formula & method & unit cell volume [Å³] \\
\hline
NdN (B1, Fm-3m, 8 atoms per cell) & experiment & 135.2 \\
Sc2Ni21B6 (Fm-3m, 116 atoms per cell, 293 K, diffraction) & experiment & 1189 \\
Ta6S (C2/c, Z = 8, diffraction) & experiment & 976.6 \\
CaIrO3 (Cmcm, Z = 4, 100 K, diffraction) & experiment & 225.9 \\
TmBa2Cu3O6 (tetragonal, P4/mmm, Z = 1, oxygen-deficient) & experiment & 174.6 \\
ZrV6Sn6 (P6/mmm, Z = 1, single crystal, 295 K, single-crystal X-ray diffraction) & experiment & 236.6 \\
PbGa12O19 (magnetoplumbite, P63/mmc, 64 atoms per cell) & experiment & 676.3 \\
Ca2SiO4 (P21/c, 28 atoms per cell, diffraction) & experiment & 346.2 \\
Co2CrAl (L21 full Heusler, Fm-3m, 16 atoms per cell) & experiment & 188.1 \\
TaNi2 (I4/mmm, Z = 2, diffraction) & experiment & 78.64 \\
AlH3NCl3 (Pbca, Z = 8, diffraction) & experiment & 1159 \\
CuB2O4 (I-42d, 84 atoms per cell, single crystal, 298 K, single-crystal X-ray diffraction) & experiment & 744.1 \\
H10C6O3 (P32, Z = 3, 180 K, diffraction) & experiment & 502 \\
LiH2C2O3 (Cc, Z = 8, 120 K, diffraction) & experiment & 593.5 \\
Ho2Ru2O7 (pyrochlore, Fd-3m, 88 atoms per cell) & experiment & 1046 \\
CrAg2O4 (Pnma, Z = 4, diffraction) & experiment & 391.9 \\